Simulation summary

Calculations on C8H8HgN4S2 (Fdd2) with r²SCAN+rVV10 yield a V/N of 11.9 Å3/atom. In experiments on C8H8HgN4S2 (Fdd2), the volume is 12.40 Å³/atom (100 K, diffraction). Calculations on Au2CdGeSe2Te2 (Fmm2) with hybrid DFT (HSE06) (remark: doubtful: it includes the strain energy of another functional's geometry) yield a formation energy of -0.21 eV atom⁻¹.